Calculated properties

DFT-r2SCAN predicts that Ca₅Bi₆O₈Br₁₂ [Immm, #71] has an energy of formation of -1.84 eV/atom.
As measured, unstrained HfS2 (1T octahedral layered, P-3m1) has a band gap of 1.96 eV. evGW0@PBEsol gives HfS2 [R-3m] (+1% uniaxial strain along [0001]) (remark: doubtful: the step to a band edge, which was taken from another method's bands, may not hold here) a theoretical band gap of 2.06 eV.
DFT-r2SCAN gives Pd₇Cu₂Au₃ [Fmmm, #69] a unscreened plasma energy of free electrons of 4.94 eV, a least unscreened plasma energy over polarisations of 4.53 eV, a lowest plasmon of 22.85 eV, a plasmonic quality −ε1/ε2 at 633 nm of 0.62, a sunlight absorbed by an opaque piece of 31 % and a daylight through a 10 nm film of 28 %.
r2SCAN+U gives Ca₂YMoO₆ [P2₁/c, #14] a mean spins with what they induce (Mo) of 1 μB.
r2SCAN+SOC gives Ba₆Te₂Se₃S [C2/m, #12] a undoped conductivity over relaxation time (900 K) of 7.1e-05 ×10¹⁸ per Ω m s.
DFT-PBEsol predicts that SrCaO₂ [R3̄m, #166] (1 + 1 superlattice) has an elastic Debye temperature of 521.6 K.
r2SCAN+SOC predicts that Rb₄H₄Te₂O₁₀·10H₂O [P1̄, #2] has a r2SCAN gap with the coupling of 4.04 eV.
r2SCAN shifted to the HSE06 gap gives Cs₃Rb₃ZnF₈ [R3̄m, #166] an onset of direct absorption at 1 per μm of 6.67 eV, a theoretical onset above band gap of 0.79 eV, an onset of direct absorption at 10 per μm of 8.97 eV, a direct absorption at 589 nm of 0.00 per μm and an efficiency of an ideal solar cell 0.5 μm thick by direct absorption of 0.0 %.
r2SCAN with HSE06 band edges predicts that interstitial O in SrHfO3 [Pnma] (remark: further charges may be stable) has a unpaired electrons (charge +2) of 0.00, a unpaired electrons (charge +1) of 1, a unpaired electrons (charge 0) of 0.00 and a unpaired electrons (charge -2) of 0.00.
DFT-r2SCAN gives BaNiIO₆ [P312, #149] an effective density of valence states at 300 K of 1.8e+20 per cm³, a distance to the next valence band of its spin of 0.97 eV and a distance to the valence top of the other spin of 0.68 eV.
DFT-HSE06 gives Li₂LaPuSe₄ [P2/m, #10] a theoretical least direct gap of 2.11 eV.
DFT-r2SCAN gives Zr6PdZn5 [Immm] a states at the Fermi level of 0.60 per eV per atom.
PET-OMat-S (machine-learned potential) gives Sr₂Au₂NiO₂Se₂ [I4/mmm, #139] a lowest optical phonon at the zone centre (negative if imaginary) of -58.45 cm⁻¹.
r2SCAN with HSE06 band edges gives a substitutional Co impurity at the Zr site (CoZr) in Y₄Zr₃O₁₂ [P1̄, #2] (site 1a at 0 0 0, in the growth that favours it most) a formation energy with Fermi level in mid gap of 0.89 eV.
DFT-HSE06 predicts that Mo₂Co [I4/mcm, #140] (remark: without LO-TO splitting) has a top optical phonon of 364 cm-1.
DFT-r2SCAN gives Ir₃₂PdIn₁₅B₃₂ [C2/m, #12] a net moment of 0.00 μB/atom.